Within PET-OMat-S (machine-learned potential), Bi2VCr in P-3m1 (remark: without LO-TO splitting) is found to have a maximum zone-center phonon frequency (no LO-TO splitting) of 215 cm-1.

Within DFT (r2SCAN), Pd4K3F13 in I4/mmm is found to have an atomic volume of 14 Å³/atom.

MnCuF4 in P21/c was studied in hybrid DFT (HSE06), where its atomic volume equals 13 Å³/atom.

Neutral antisite W on the Nb sublattice in W3Nb2 in I4/mmm (supercell of 25 atoms, under tungsten-rich conditions) was studied in DFT (LDA) (remark: doubtful: it includes the strain energy of another functional's geometry), where its ΔE_f equals 0.0 eV.

Within DFT (PBEsol), ordered In0.5Ga0.5N in P-4m2 (uniaxial strain ∥ [001]: +2.4%) is found to have a single-crystal elastic constant C33 of 232.4 GPa, a single-crystal elastic constant C44 of 102.9 GPa, an E_strain of 2.816 meV atom⁻¹, a ν (Hill average) of 0.296, a longitudinal sound speed in the polycrystalline material of 6.176 km s⁻¹ and a transverse sound velocity v_t of the polycrystalline aggregate of 3.326 km s⁻¹.

Within DFT (r2SCAN), MnCaAsF in P4/nmm is found to have an E_form of -2.2 eV/atom.

Ru3Ti4Hf in Im-3m was studied in DFT (r2SCAN) (remark: the magnetic order is undecided), where its magnetic moment equals 0.2 μB per atom.

LiBiO2 in Ibam was studied in hybrid DFT (HSE06), where its calculated minimum direct energy gap equals 3.23 eV.

PbAs2O6 in P-31m (at the lattice parameters of HgAs2O6) was studied in DFT (LDA), where its calculated minimum direct energy gap equals 2.239 eV.

A sheet of Sb2Se2Te (two layers, parallel, Se over Se) was studied in PBE+D3(BJ), where its adhesion energy between the two layers equals 0.432 J/m2.

N2S3ClF in P21 was studied in r2SCAN+D4, where its theoretical density equals 2.07 g/cm³ and its energy relative to competing phases equals 326 meV atom⁻¹.

Ca3NF3 in Pm-3m was studied in r2SCANh, where its calculated energy band gap equals 3.3 eV.

Within PET-OMAD-S (machine-learned potential), low cristobalite (silica) (at 3 GPa) (remark: without LO-TO splitting) is found to have a maximum zone-center phonon frequency (no LO-TO splitting) of 1128 cm-1. As measured, SiO2 (P41212) at ambient pressure has a highest zone-centre phonon of 1196 cm⁻¹ (powder, infrared spectroscopy).

Rh2TiMg in Fm-3m was studied in DFT (r2SCAN), where its E_form equals -0.8 eV/atom.

potassium hexafluororhenate(IV) (K2ReF6) in P-3m1 was studied in r2SCAN+rVV10, where its atomic volume equals 14 Å³/atom. In the lab, K2ReF6 (P-3m1) shows a volume of 15.34 Å³/atom (diffraction).

Within DFT (PBEsol), purple plague (AuAl2) in Fm-3m is found to have a theoretical density of 7.701 g/cm³, an avg. NN distance r_NN of 2.600 Å, a lattice parameter a of 6.004 Å and an average bond length from Al to its 4 closest atoms of 2.600 Å. When AuAl2 (Fm-3m) is measured, the density is 7.71 g/cm³ (fcc, X-ray density from lattice constant) and a = 6 Å (fluorite, 298 K).

Within DFT (r2SCAN), Zn2Cd4Ca2Ba in Imma is found to have a magnetic moment of 0.0 μB per atom.

Within RPBE, a (001)-oriented surface of PbNi2Nd4Sb3 in Amm2 is found to have a DFT-RPBE adsorption energy E_ads of H of -0.12 eV, an energy of adsorption of CH3 (GGA-RPBE) of 1.34 eV and a RPBE adsorption energy difference ΔE_H − ΔE_CH3 of -1.46 eV.

Al2FeLi in Fm-3m was studied in DFT (r2SCAN), where its theoretical density equals 3.65 g/cm³, its energy relative to competing phases equals 57 meV atom⁻¹, its E_coh equals 3.52 eV/atom and its N(E_F) equals 0.39 per eV per atom.

Within DFT (r2SCAN), Fe2Sr2OS2F2 in I4/mmm is found to have a theoretical density of 4.62 g/cm³, an energy relative to competing phases of 29 meV atom⁻¹ and an E_coh of 4.98 eV/atom.

Within DFT (r2SCAN), Ti2Pr2O5S2 in I4/mmm (remark: without LO-TO splitting) is found to have a maximum zone-center phonon frequency (no LO-TO splitting) of 889 cm-1.

Within PET-MAD-S 1.6 (machine-learned potential), Nb2WCN2 in P3m1 is found to have a wavenumber of the lowest-lying optical phonon at the Brillouin zone centre (negative if imaginary) of 140.7 cm-1.

ReTaRbO6 in Cm was studied in r2SCAN+rVV10, where its maximum local magnetic moment equals 0.53 μB and its J_s equals 0.09 T.

Within DFT (PBEsol), periclase (magnesium oxide) (-1% (110) biaxial strain) is found to have a theoretical density of 3.645 g/cm³, an avg. NN distance r_NN of 2.084 Å, a minimum first-shell coordination distance d_min of Mg of 2.084 Å, a longest Mg bond length in the first coordination shell of 2.099 Å and a lattice strain Δd/d_0 of the (110) planes of 0.437 %. In the lab, unstrained MgO (periclase, Fm-3m) shows a density of 3.6 g/cm³ (specific gravity).